compound  space group  case  functional  remark  result  measured
rhombohedral Mg₂HfTiO₆  No. 146  -  r2SCAN  doubtful: two programs disagree under PBEsol  hole effective mass (harmonic mean over directions) 2.745 m₀  -
orthorhombic tetraindium tritelluride  No. 58  -  HSE06+D3  -  computed band gap Eg 0.48 eV  band gap = 0.48 eV (In4Se3 type, orthorhombic, direct)
inverse perovskite Dy₃InN  -  -  r2SCAN  -  reflectivity at 450 nm 50 %; reflectivity at 550 nm 58 %; reflectivity at 633 nm 58 %; reflectivity at 650 nm 57 %  -
monoclinic NiS₆F₂  No. 12  -  r2SCAN+rVV10  -  number of 3d electrons per nickel atom in filled states 8.3; mean energy of the filled nickel 3d states measured from the valence band edge -2.73 eV; number of 3p electrons per sulfur atom in filled states 3.7; mean energy of the filled sulfur 3p states measured from the valence band edge -3.88 eV; number of 2p electrons per fluorine atom in filled states 5.7; mean energy of the filled fluorine 2p states measured from the valence band edge -3.83 eV  -
Fm-3m CaF2(110) on R-3 ZnSnF6(01-12)  -  -  r2SCAN+rVV10  -  ideal work of separation 0.272 J/m²; shortest distance across the interface 2.35 Å; interface dipole Δ 0.239 eV  -
monoclinic La₃Al₂VO₉  No. 12  -  r2SCAN+U  -  principal EFG component Vzz at the Al site 0.031 ×10²¹ V/m²; quadrupole asymmetry parameter for aluminum 0.77; Al quadrupolar coupling constant CQ (absolute value) 0.110 MHz; max. NQR freq. (Al) 0.030 MHz; principal EFG component Vzz at the V site -7.83 ×10²¹ V/m²; quadrupole asymmetry parameter for vanadium 0.02  -
orthorhombic Ti₃Al₅  No. 25  using the Cu₃Al₅ cell parameters  PBEsol  -  mean NN distance 2.634 Å; average distance from the Ti site to its 12 nearest neighbors 2.698 Å  -
monoclinic Ca₂Ni₂Al  No. 15  -  r2SCAN  -  reflectivity at 450 nm 52 %; reflectivity at 550 nm 59 %; reflectivity at 633 nm 62 %; reflectivity at 650 nm 63 %  -
C13H12F3IN2  P-1  -  r2SCAN+rVV10  -  mean Bader effective charge QB of C 0.29 e; mean Bader effective charge QB of H 0.06 e; mean Bader effective charge QB of N -1.30 e; mean Bader effective charge QB of I 0.24 e; mean Bader effective charge QB of F -0.68 e  -
orthorhombic Y₂InSbO₇  No. 74  -  r2SCAN  -  cell volume per atom 12.9 Å³/atom  -
monoclinic W₂Rh₃Pt₃  No. 6  -  r2SCAN  -  real part of the dielectric function at 633 nm 14; optical dielectric constant (imaginary part, 633 nm) 38  -
Mn3Pt2  P4/mmm  on the lattice of Mn3Ni2  PET-OMat-S (machine-learned potential)  doubtful: it relaxed to a cell whose proportions differ from the given one's by over 8%; without LO-TO splitting  ω_max(Γ) 324 cm-1  -
triclinic ZnIn₂TeSe₃  No. 1  -  HSE06 + spin-orbit coupling  -  undoped thermopower at 900 K with ∇T along the direction of best electrical conduction -233 μV/K; Seebeck coeff. (intrinsic, 2nd most conductive direction, 900 K) -723 μV/K; intrinsic Seebeck coefficient along the least conductive principal axis at 900 K -659 μV/K  -
trigonal CeFe(PO₄)₂  No. 147  -  HSE06  -  maximum magnitude of the atomic-sphere moment μ(Fe) 4.12 μ_B; maximum magnitude of the atomic-sphere moment μ(Ce) 0.97 μ_B  -
film of tetragonal CuAlS₂ (110) on cubic InAs (110)  -  -  r2SCAN+rVV10  -  ideal work of separation 0.55 J/m²; shortest distance across the interface 2.53 Å; interface dipole Δ 0.70 eV  -
CsCl-type osmium monosilicide  -  Ru replacing Os, substitution level 1/16  vdW-DF2  doubtful: it includes the strain energy of another functional's geometry  substitution energy E_sub -0.50 eV  -
monoclinic BiSbO₂S  No. 11  O-site vacancy  the study of a defect in HSE06 (with r2SCAN+rVV10's lattice and size correction)  -  HSE06 donor ionization energy 0.54 eV; HSE06-calculated depth of the deepest anion vacancy defect level, measured from the nearer of the VBM and CBM 0.54 eV  -
monoclinic CoMn₂O₆  No. 12  temperature: 600 K  r2SCAN+U+rVV10  -  frequency at 50% cumulative lattice thermal conductivity 151 cm-1; frequency at 90% cumulative lattice thermal conductivity 312 cm-1  -
orthorhombic heptachromium tricarbide  -  -  vdW-DF3-opt2  -  lattice parameter a 4.474 Å; unit-cell edge length b 6.874 Å; length of lattice vector c 12.001 Å  a = 4.526, b = 7.01, c = 12.142 Å (diffraction, on the paper's own axes)
monoclinic Mn₂PtSe₆  No. 12  -  r2SCAN+rVV10  -  average spin moment per Mn atom including induced moments 3 μ_B  -
a-SiO₂-B₂O₃-TiO₂ (20.3 mol% TiO₂ and 13 mol% B₂O₃, balance SiO₂)  -  -  r2SCAN+rVV10  a learned potential made the glass  clamped-ion relative permittivity 2.41; εs 4.48  -
monoclinic C₁₀H₈N₂  No. 14  -  PET-MAD-S 1.6+D3(BJ) (machine-learned potential)  -  cell volume per atom 10.2 Å³/atom  volume = 10.67 Å³/atom (100 K, diffraction)
tetragonal Li₂PdF₆  No. 136  p-type transport  HSE06 + spin-orbit coupling  The holes are so heavy that they may hop rather than move in bands, which the calculation assumes  S at carrier concentration 1e+18 cm⁻³ and T = 600 K 829 μV/K; S at carrier concentration 1e+19 cm⁻³ and T = 600 K 630 μV/K; S at carrier concentration 1e+20 cm⁻³ and T = 600 K 432 μV/K; S at carrier concentration 1e+21 cm⁻³ and T = 600 K 233 μV/K  -
SrLuCuS3  Cmcm  self-trapped hole  r2SCAN  no self-trapped carrier was found  self-trapping energy 0.00 eV  -